Simulation summary

Ca2Ta2O7 [Cmcm] by r²SCAN → bulk-to-shear modulus ratio 2.00, longitudinal wave speed cL 6.33 km/s, transverse elastic wave velocity vt 3.47 km/s, average acoustic velocity 3.87 km/s, ΘD 485 K, theoretical minimum κL 1.3 W/m-K
Sn2Ge5C [Cmm2] by OFR2 → formation energy from the elements 0.33 eV/atom
LiYMg2S4 [P2/m] by HSE → calculated smallest valence-to-conduction band separation at the same k-point 2.72 eV, calculated band-gap energy (incl. SOC) 2.71 eV
CsHg2MnCl8 [P-1] by r2SCAN+U+rVV10 → volume 28.1 A^3/atom
H2CdO2 [Cm], ε_biax = +1% in the (001) plane by GGA-PBEsol → volume 9.9 A^3/atom; vs experiment: unstrained H2CdO2 (Cm): volume 9.85 Å³/atom (diffraction)
ordered Cs0.5Na0.5RuO4 [C2/m] by r²SCAN → separation of the two highest valence bands in the VBM spin channel 0.00 eV
(NH4)2CuBr4·2H2O [P42/mnm] by HSE → calculated E_gap 2.81 eV
ordered Mg0.5Zn0.5TiO3 [R3] by a learned potential, quasi-harmonic to first order, on a structure that the potential relaxed and DFT didn't → MLIP-predicted CLTE at room temperature, averaged over the three axes 8.3 ppm/K, mean αL (ML potential, 300–1000 K) 10.0 ppm/K, MLIP-predicted mode-averaged Gruneisen parameter at room temperature 1.51, constant-volume temperature derivative of pressure at room temperature from a machine-learned force field 4.53 MPa/K, MLIP-predicted coefficient of thermal expansion αa at room temperature 6.9 ppm/K, linear thermal expansivity parallel to b at room temperature (machine-learned force field) 6.9 ppm/K